Calculated properties

ordered Rb$_{2}$S$_{0.5}$Se$_{0.5}$ (space group R$\bar{3}$m) by PBEsol -> bulk modulus 16 GPa
Th5N4H8 (space group R-3m), (0001) surface by r²SCAN -> surface ionization energy 3.04 eV
ordered NaGa$_{0.5}$Al$_{0.5}$Se$_{2}$ (space group I$\bar{4}$) by r2SCAN+rVV10 -> volume 25.6 Å³ per atom
crystalline NbTi on an a-ZrO$_{2}$ substrate by r²SCAN (remark: a learned potential made the glass; this method failed its lab check) -> effective work function 3.525 eV
Cs$_{2}$Mg(SCN)$_{4}$·2H$_{2}$O (space group C2/c) by r2SCAN+rVV10 shifted to the HSE06 gap -> refractive index at 589 nm (at 23° from c) 1.64, refractive index at 589 nm (along b) 1.92, refractive index at 589 nm (at 20° from a) 1.99
LiBaSF (space group P4/nmm) by PET-MAD-S 1.6 (machine-learned potential) -> lowest optical phonon at the zone centre (negative if imaginary) 83.65 cm⁻¹
Na–BAs(110) interface by r2SCAN with HSE06 band edges (remark: this method failed a lab check: a barrier's change between two contacts on one III–V crystal; this method failed a lab check: a barrier's change between two nitrides or other such compounds on Si or Ge) -> electron barrier 1.29 eV, hole barrier 0.475 eV
Sr$_{4}$GeP$_{4}$ (space group P$\bar{4}$3n) by r2SCAN+rVV10 and r2SCAN -> elastic constant (C11) 105 GPa, elastic constant (C12) 27.4 GPa, elastic constant (C44) 29.6 GPa
MoCo$_{2}$Ru (space group Pmm2) by r²SCAN -> formation energy 0.12 eV per atom
Na2HgMnI6 (space group R3) by r2SCAN+U+rVV10 -> nearest neighbours (Mn–I) 2.92 Å, nearest neighbours (Hg–I) 3.01 Å, nearest neighbours (Na–I) 3.12 Å
SbAlF6 (space group R-3) by r²SCAN (remark: without LO-TO splitting) -> highest zone-center phonon frequency 595 cm⁻¹
Sm$_{2}$Pd$_{2}$Cd (space group P4/mbm) by r²SCAN -> unscreened plasma energy of free electrons 3.81 eV, least unscreened plasma energy over polarisations 3.58 eV, lowest plasmon 10.96 eV, plasmonic quality −ε1/ε2 at 633 nm 0.23, sunlight absorbed by an opaque piece 40 %, daylight through a 10 nm film 33 %
hcp cadmium by revTPSS -> elastic constant C33 62.2 GPa, elastic constant C44 22.4 GPa, elastic constant C66 42.9 GPa [expt.: C33 51.3 GPa (hcp, single crystal), C44 18.5 GPa (hexagonal, single crystal, 293 K, ultrasonic), C66 36.5 GPa (hexagonal, single crystal)]
SnBi$_{2}$Sb$_{2}$ (space group P$\bar{3}$m1), (01$\bar{1}$3)-oriented surface by r²SCAN (remark: perhaps lowered by a distortion) -> surface energy 0.34 J/m²
Sc$_{3}$PtAl$_{3}$Ge$_{2}$ (space group P$\bar{6}$2m) by r²SCAN -> formation energy -0.95 eV per atom
MoCo$_{3}$ (space group Pmmn), (100)-oriented surface, 8.0 Å film by WC -> density of states within about 0.2 eV of the Fermi level 1.195 states/eV per atom, spin polarisation near the Fermi level -31.10 %, largest spin moment on one atom 1.030 μB
aluminum iodide (space group P2$_{1}$/c) by PET-MAD (a learned potential that was trained on r2SCAN), at its own relaxed structure and not DFT's -> formation energy -0.77 eV per atom [expt.: formation enthalpy -313.8 kJ/mol (298.15 K, evaluated thermochemical table)]
Cs$_{2}$S(100)/CaTiO$_{3}$(010) interface by r2SCAN+rVV10 with HSE06 band edges -> valence offset (film less substrate) 1.82 eV, conduction offset (film less substrate) 1.12 eV
FeB-type YCu (space group Pnma), (001)-oriented surface, YCu-terminated, with YCu beneath by r²SCAN -> tensile surface stress averaged over directions 1.0 N/m
Ta$_{5}$Ru (space group C2/m) by r²SCAN -> reflectance (450 nm) 59 %, reflectance (550 nm) 59 %, reflectance (633 nm) 60 %, reflectance (650 nm) 60 %
NaGaGeO$_{4}$ (space group I$\bar{4}$) by DD-PBE0 -> calculated band gap 6.87 eV
Zr$_{2}$RuRh (space group P4/mmm) by r²SCAN -> nearest neighbours (Zr–Ru) 2.83 Å, nearest neighbours (Zr–Rh) 2.84 Å
Y$_{2}$Pd$_{4}$CuP$_{3}$ (space group P$\bar{4}$m2) by r²SCAN -> plasma frequency 3.80 eV, rms Fermi velocity 5.03 ×10⁵ m/s, resistivity times mean free path 18.3 ×10⁻¹⁶ Ω m², lowest plasma frequency 2.66 eV, highest plasma frequency 4.26 eV, resistivity times mean free path along best axis 14.4 ×10⁻¹⁶ Ω m²
BaTi5O11 (space group P21/c), electrons by r2SCAN + SOC -> Seebeck coefficient at 300 K (doping 1e+18 per cm³) -626 μV/K, Seebeck coefficient at 300 K (doping 1e+19 per cm³) -428 μV/K, Seebeck coefficient at 300 K (doping 1e+20 per cm³) -236 μV/K, Seebeck coefficient at 300 K (doping 1e+21 per cm³) -77 μV/K